DFT results

At the r²SCAN level, orthorhombic intermetallic Cu$_{2}$Zn$_{4}$Al [Cmmm] shows a V/N of 13.4 Å^3/atom.

According to r²SCAN, tetragonal titanium nickel silicide TiNi$_{2}$Si$_{2}$ [I4/mmm] has a V/N of 12.7 Å^3/atom.

At the r²SCAN+rVV10 level, triclinic sodium silver neptunium chloride NaAg$_{2}$NpCl$_{8}$ [P$\bar{1}$] shows a V/N of 25.8 Å^3/atom.

According to GGA-PBEsol, tetragonal intermetallic Mg$_{3}$ZrAg$_{4}$ [P4/mmm] has a V/N of 18.3 Å^3/atom.

At the r²SCAN level, tetragonal intermetallic Rh$_{3}$CuZn$_{4}$ [I4/mmm] shows a V/N of 13.1 Å^3/atom.

According to PET-OMat-S (machine-learned potential), tetragonal Zn$_{3}$S$_{2}$Te [I$\bar{4}$m2] (uniaxial strain ε = -1% along [001]) has a V/N of 23.1 Å^3/atom.

At the r²SCAN+rVV10 level, rhombohedral lithium barium bismuth oxide Li$_{2}$BaBi$_{4}$O$_{12}$ [R$\bar{3}$] shows a V/N of 14.7 Å^3/atom.

At the r²SCAN+D3(BJ) level, cinnabar-type HgSe (pressure: 2 GPa) shows a V/N of 24.8 Å^3/atom. In the lab, HgSe (F-43m) at ambient pressure shows a volume of 28.15 Å³/atom (diffraction).